portlandite CaH2O2 by HSE06+BSE -> ground-state direct-exciton binding energy 0.969 eV, excitation energy of the lowest-lying bright excitonic state 5.164 eV, refractive index at 589 nm including excitonic effects 1.675 [experiment: refractive index = 1.574 (at 589 nm)]
CsLuScF7 [Amm2, #38] by HSE06+BSE (remark: doubtful) -> ground-state direct-exciton binding energy 2.802 eV, excitation energy of the lowest-lying bright excitonic state 5.996 eV, refractive index at 589 nm including excitonic effects 1.595
orthorhombic barium titanate, [010]–[100] shear strain: +3% by HSE06+BSE -> ground-state direct-exciton binding energy 0.440 eV, excitation energy of the lowest-lying bright excitonic state 3.873 eV, refractive index at 589 nm including excitonic effects 2.378 [experiment: unstrained BaTiO3 (orthorhombic, Amm2): refractive index = 2.395 (at 589 nm, least principal value)]
tantalum pentoxide [Pmmn, #59] by HSE06+BSE -> ground-state direct-exciton binding energy 0.593 eV, refractive index at 589 nm including excitonic effects 2.277 [experiment: Ta2O5 (phase not stated): refractive index = 2.28 (at 400 nm)]
C2H3AgClN [P21/m, #11], under 3 GPa pressure by HSE06+BSE -> ground-state direct-exciton binding energy 1.038 eV, excitation energy of the lowest-lying bright excitonic state 3.316 eV, refractive index at 589 nm including excitonic effects 2.059
Ca3CdNb2O9 [P-3m1, #164] by HSE06+BSE -> ground-state direct-exciton binding energy 0.703 eV, refractive index at 589 nm including excitonic effects 2.103
hcp argon, under 2 GPa pressure by HSE06+BSE -> ground-state direct-exciton binding energy 1.792 eV, excitation energy of the lowest-lying bright excitonic state 8.809 eV, refractive index at 589 nm including excitonic effects 1.500 [experiment: Ar (Fm-3m) at ambient pressure: exciton binding = 2.06 eV (by optical transmission); Ar (solid, Fm-3m) at ambient pressure: refractive index = 1.29 (at 488 nm, 60 K)]
KO [Cmce], +0.75% uniaxial strain along [100] by HSE06+BSE -> ground-state direct-exciton binding energy 2.569 eV, excitation energy of the lowest-lying bright excitonic state 3.147 eV
BaSrFeSbO6 [F-43m, #216] by HSE06+BSE -> ground-state direct-exciton binding energy 0.659 eV, refractive index at 589 nm including excitonic effects 2.234
Si2H2Cl4 [P21/c, #14], under 4 GPa pressure by HSE06+BSE -> ground-state direct-exciton binding energy 1.200 eV, excitation energy of the lowest-lying bright excitonic state 4.410 eV, refractive index at 589 nm including excitonic effects 2.001
C7H7BrO4 [P-1, #2] by HSE06+BSE -> ground-state direct-exciton binding energy 1.446 eV, excitation energy of the lowest-lying bright excitonic state 2.402 eV
rock-salt CaO [Fm-3m], -3.6% biaxial strain in the (110) plane by HSE06+BSE -> ground-state direct-exciton binding energy 0.440 eV, excitation energy of the lowest-lying bright excitonic state 5.040 eV, refractive index at 589 nm including excitonic effects 2.011 [experiment: unstrained CaO (lime, Fm-3m): refractive index = 1.84 (average index)]
wurtzite boron nitride, -1.5% [11-20] uniaxial strain by G0W0+BSE -> ground-state direct-exciton binding energy 0.495 eV, refractive index at 589 nm including excitonic effects 2.185 [experiment: unstrained BN (cubic, F-43m): refractive index = 2.12; unstrained BN (hBN, P63/mmc): exciton binding energy = 149 meV (single crystal, optical absorption and cathodoluminescence)]
tetragonal lanthanum vanadate by HSE06+BSE (remark: doubtful) -> ground-state direct-exciton binding energy 1.085 eV, excitation energy of the lowest-lying bright excitonic state 3.881 eV, refractive index at 589 nm including excitonic effects 2.094
KScZr2O6 [Imm2, #44] by HSE06+BSE -> ground-state direct-exciton binding energy 0.666 eV, excitation energy of the lowest-lying bright excitonic state 4.845 eV, refractive index at 589 nm including excitonic effects 2.133
La3LuO6 [P3m1, #156], +3.6% [0001] uniaxial strain by HSE06+BSE (remark: doubtful) -> ground-state direct-exciton binding energy 0.569 eV, refractive index at 589 nm including excitonic effects 2.161
KTlCdZrS4 [I222] by HSE06+BSE -> ground-state direct-exciton binding energy 0.385 eV, excitation energy of the lowest-lying bright excitonic state 3.044 eV, refractive index at 589 nm including excitonic effects 2.758
PbMgF4 [Cmcm], on the lattice of BaMgF4 by HSE06+BSE -> ground-state direct-exciton binding energy 0.977 eV, excitation energy of the lowest-lying bright excitonic state 5.681 eV, refractive index at 589 nm including excitonic effects 1.802
PN2Cl5 [P1, #1] by G0W0+BSE -> ground-state direct-exciton binding energy 3.043 eV, excitation energy of the lowest-lying bright excitonic state 5.006 eV, refractive index at 589 nm including excitonic effects 1.536
NaAgF2 [P21/m, #11] by G0W0+BSE -> ground-state direct-exciton binding energy 1.312 eV, excitation energy of the lowest-lying bright excitonic state 3.169 eV, refractive index at 589 nm including excitonic effects 1.666
CdHfF6 [Fm-3m], (001) surface, 4.2 Å film by HSE06+BSE -> ground-state direct-exciton binding energy 2.621 eV, excitation energy of the lowest-lying bright excitonic state 4.253 eV
HfTi2GeO8 [Cmmm] by HSE06+BSE -> ground-state direct-exciton binding energy 0.513 eV, refractive index at 589 nm including excitonic effects 2.363
CsZnSbCl6 [P312, #149] by HSE06+BSE -> ground-state direct-exciton binding energy 0.969 eV, excitation energy of the lowest-lying bright excitonic state 3.348 eV, refractive index at 589 nm including excitonic effects 2.075
SrGeP2O8 [C2/m], +1% uniaxial strain along [010] by HSE06+BSE -> ground-state direct-exciton binding energy 1.222 eV, refractive index at 589 nm including excitonic effects 1.748
ordered Zr0.75Ti0.25O2 [P-43m, #215], +1.2% (001) biaxial strain by HSE06+BSE -> ground-state direct-exciton binding energy 0.584 eV, excitation energy of the lowest-lying bright excitonic state 4.582 eV, refractive index at 589 nm including excitonic effects 2.359
beta-cristobalite silica [I-42d, #122], +1.2% (100) biaxial strain by HSE06+BSE -> ground-state direct-exciton binding energy 1.341 eV, refractive index at 589 nm including excitonic effects 1.512 [experiment: unstrained SiO2 (amorphous, fused silica): refractive index = 1.55 (at 200 nm); unstrained SiO2 (α-quartz, P3121): exciton binding energy = 0.6 eV (single crystal, approximate, absorption edge minus first exciton peak)]
α-beryllium oxide, [1-100]–[11-20] shear strain: +4.5% by HSE06+BSE -> ground-state direct-exciton binding energy 0.650 eV, excitation energy of the lowest-lying bright excitonic state 8.816 eV, refractive index at 589 nm including excitonic effects 1.792 [experiment: unstrained BeO (hexagonal, P63mc): refractive index = 1.72 (at 589 nm); unstrained BeO (wurtzite, P63mc): exciton binding energy = 175 meV]
downeyite (selenium dioxide) by G0W0+BSE -> ground-state direct-exciton binding energy 1.019 eV, excitation energy of the lowest-lying bright excitonic state 4.928 eV, refractive index at 589 nm including excitonic effects 2.088 [experiment: refractive index = 1.76 (at 589 nm)]
CsHgN3O6 [R3, #146] by HSE06+BSE -> ground-state direct-exciton binding energy 1.789 eV, excitation energy of the lowest-lying bright excitonic state 2.936 eV
methane [C2/c, #15], under 6 GPa pressure by HSE06+BSE -> ground-state direct-exciton binding energy 1.150 eV, excitation energy of the lowest-lying bright excitonic state 8.740 eV, refractive index at 589 nm including excitonic effects 1.694
Cs3SbO4 [Imm2, #44] by HSE06+BSE -> ground-state direct-exciton binding energy 1.398 eV, excitation energy of the lowest-lying bright excitonic state 3.615 eV, refractive index at 589 nm including excitonic effects 1.829
Sr2K2AsPO8 [Amm2], on the lattice of Sr2Ag2AsPO8 by HSE06+BSE -> ground-state direct-exciton binding energy 1.491 eV, refractive index at 589 nm including excitonic effects 1.723